Q: What does PET-OMat-S (machine-learned potential) give for tetragonal Pt6CrY (P4/mmm)?
A: The volume is 16.3 Å^3/atom.

Task: estimate the PET-MAD-S 1.6 (machine-learned potential) result for tetragonal Pt8Ti (I4/mmm) (-1% uniaxial strain along [110]).
Answer: volume 15.2 Å^3/atom
Measurements on unstrained Pt8Ti (I4/mmm) find a volume of 14.96 Å³/atom (diffraction).

Task: estimate the r²SCAN result for monoclinic CuSrSi2 (P21/m).
Answer: volume 19.3 Å^3/atom

Q: What does r²SCAN+U give for LiFeBO3 (C2/c)?
A: The volume is 10.6 Å^3/atom.
Experimentally, LiFeBO3 (P21/c) has a volume of 9.70 Å³/atom (293 K, diffraction).